First-principles data

At the DFT-r2SCAN level, strontium dioxide (I4/m, no. 87) shows an average volume per atom of 19.1 Å^3/atom. Measurements on SrO2 (I4/mmm) find a volume of 13.76 Å³/atom (diffraction).
According to r2SCAN+rVV10, Na2CeGeSe4 (P2/m) has an electron density-of-states effective mass of 26 m0, a CB effective density of states at 300 K of 3.4e+21 cm⁻³, an energy separation between the two lowest conduction bands of 0.00 eV, a hole effective mass of 1.0 m0, a valence-band density-of-states effective mass of 4.2 m0 and a valence-band effective DOS at 300 K of 2.2e+20 cm⁻³.
According to r2SCAN+rVV10, P63/mmc Mo2GaC(0001) on P63/mmc Ru(0001) has a work of separation (WoS) of 5.69 J/m2, a minimum distance across the interface d_min of 2.48 angstrom and a work function difference (Mo2GaC minus Ru) of -0.434 eV.
At the DFT-HSE06 level, La7C3I10 (P-1, no. 2) shows a calculated band-gap energy of 0.00 eV.
According to Boltzmann equation in r2SCAN, vanadium(II) oxide (Pbcm, no. 57) (temperature: 300, grain: 20) has a mean phonon Γ/ω at 300 K (r2SCAN BTE) of 0.77 % and a r2SCAN BTE coherent share of κ_lat at 300 K of 0.52 %.
According to DFT-r2SCAN, Zn3V2O8 (P4332) has an enthalpy of formation of -2.14 eV atom⁻¹.
At the HSE12 level, GaAl5P6 (C222, no. 21) shows a calculated band-gap energy of 2.53 eV.
According to DFT-r2SCAN, Ca3Pt2Zn4 (C2/m, no. 12) has a calculated band-gap energy of 0.00 eV.
According to DFT-r2SCAN, ordered Cd0.75Zn0.25Se (P-43m, no. 215) has a r2SCAN-BTE phonon thermal conductivity at 300 K, maximised over all directions of 5.73 W m-1 K-1.
At the r2SCAN+rVV10 level, C8H8CdN6S2 (P2_1/c, no. 14) shows an enthalpy of formation of -0.05 eV atom⁻¹.
According to r2SCAN with HSE06 band edges, an Ag-for-In substitution in IGZO (R3m, no. 160) has an ε(-1/-2) − Ev of 2.93 eV and an Ec − ε(-1/-2) of 0.08 eV.
At the DFT-r2SCAN level, Y2ScZrN4 (P2/m, no. 10) shows a mean Y Bader volume of 12.7 Å^3, a mean Sc Bader volume of 9.2 Å^3, a mean Zr Bader volume of 11.4 Å^3 and a mean N Bader volume of 14.6 Å^3.
At the DFT-r2SCAN level, Ba2InGaO5 (Cmc2_1, no. 36) shows an E_above_hull of 90 meV atom⁻¹, an E_coh per atom of 5.00 eV atom⁻¹ and a ρ_calc of 6.25 g/cm³.
At the DFT-r2SCAN level, Y4Cu3Ga (R-3m) shows a spectral width of the hyperbolic regime of 0.00 eV and a mean interband ε″ (800–2500 nm) of 27.
At the r2SCAN+U level, MgW2O6 (Pmn2_1, no. 31) shows a mean Mg on-site force constant of 122 N/m, a mean W on-site force constant of 535 N/m and a mean O on-site force constant of 223 N/m.
At the DFT-r2SCAN level, germanium(II) sulfide (P2_12_12_1, no. 19) (remark: elastically unstable) shows a C44 of 12.5 GPa, a C55 of 9.8 GPa and a C66 of -4.7 GPa.
According to DD-RSH-CAM, a Ca vacancy in Ca3HfZr2N6 (C2/m, no. 12) (site at 0 0 0, multiplicity 2, Wyckoff letter a) has an ε(+2/-2) − Ev of 0.30 eV and an Ec − ε(+2/-2) of 1.24 eV.
According to DFT-r2SCAN, TaCo4Au (F-43m, no. 216) has a 5d orbital population per Ta atom (occupied states) of 4.2, a normalized first moment of the occupied Ta 5d projected density of states about EF of -3.10 eV, a 3d orbital population per Co atom (occupied states) of 7.8, a normalized first moment of the occupied Co 3d projected density of states about EF of -2.90 eV, a 5d orbital population per Au atom (occupied states) of 9.6 and a normalized first moment of the occupied Au 5d projected density of states about EF of -5.61 eV.
According to PBEsol+DMFT at 600 K with a fixed double counting, paramagnetic, Li2Fe3Pd3Al8 (Pm-3m) (double counting: fixed, kelvin: 600) has a DMFT gap in the paramagnetic phase of 0.0 eV, a m*/m_DFT from DMFT of 2.09, a DMFT-calculated electronic heat capacity coefficient per f.u. of 46.0 mJ/(mol K²), a largest long-lived local moment of the paramagnet along a single axis from dynamical mean-field theory of 0.77 Bohr magnetons and a maximum DMFT instantaneous local moment √⟨m_z²⟩ of 1.75 Bohr magnetons.
At the r2SCAN+rVV10 level, La2As (I4/mmm, no. 139) shows a B0 of 63 GPa.
According to optB88-vdW, CrAl5 (P-62m) has a mean density of states in a window of roughly ±0.2 eV centred on EF of 0.796 states/eV per atom, a spin polarization near the Fermi level of -77.57 % and a largest on-site spin moment of 1.111 Bohr magnetons.
According to HSE06 + SOC, the junction between GaSb and In0.9375Al0.0625As0.4375Sb0.5625 on a (001) In0.9375Al0.0625As0.4375Sb0.5625 substrate has a conduction band offset ΔEc (positive if lower in GaSb) of -0.336 eV, a valence band offset ΔEv (positive if lower in In0.9375Al0.0625As0.4375Sb0.5625) of 0.321 eV, a calculated energy gap of GaSb of 0.135 eV and a calculated energy gap of In0.9375Al0.0625As0.4375Sb0.5625 of 0.120 eV.
According to DFT-PBEsol, Ca2AuO2Cl (R-3m, no. 166) ((0001) plane strained biaxially by +2%) has a calculated direct band gap of 2.742 eV.
At the DFT-r2SCAN level, a Ga-for-Al substitution (13-fold site) in Co3CuAl4 (P4/mmm, no. 123) (1 of 16 replaced) shows a mean density of states in a window of roughly ±0.4 eV centred on EF of 0.385 states/eV per atom.